We ran r²SCAN on MgZnSe₂ in P3m1 and found that its cell volume per atom is 24.5 Å³/atom.
When Rb3NaAg2H6 in P-3m1 is calculated with r²SCAN, the cell volume per atom is 21.2 Å³/atom.
We ran r2SCAN+rVV10 on PbZrSi₂Se₆ in P312 and found that its cell volume per atom is 26.9 Å³/atom.
We ran r2SCAN+U+rVV10 on TlPbCo₂Br₈ in R-3 and found that its cell volume per atom is 30.8 Å³/atom.
We ran r²SCAN on Li₈NpO₆ in R-3 and found that its cell volume per atom is 9.6 Å³/atom.
When HgZn3Te4 in P-43m is calculated with Stillinger-Weber (force field), the cell volume per atom is 29.6 Å³/atom.
When full-Heusler Fe₂TiSi is calculated with r²SCAN, the cell volume per atom is 11.2 Å³/atom.
When HfNF in I4₁md is calculated with r²SCAN, the cell volume per atom is 15.0 Å³/atom.
We ran r²SCAN on Lu₃SbO₇ in P-1 and found that its cell volume per atom is 12.7 Å³/atom.
When Mg₃MnSe₂Te₂ in R3m is calculated with GGA-PBEsol (remark: not the ground state), the cell volume per atom is 28.9 Å³/atom.
We ran r2SCAN+D4 on C₈H₆N₂O₂Se₄ in P-1 and found that its cell volume per atom is 13.2 Å³/atom.
In experiments on unstrained SiC (P63mc), the volume is 10.34 Å³/atom (diffraction). We ran r²SCAN on 2H-SiC ((11-20) in-plane biaxial strain of +0.75%) and found that its cell volume per atom is 10.5 Å³/atom.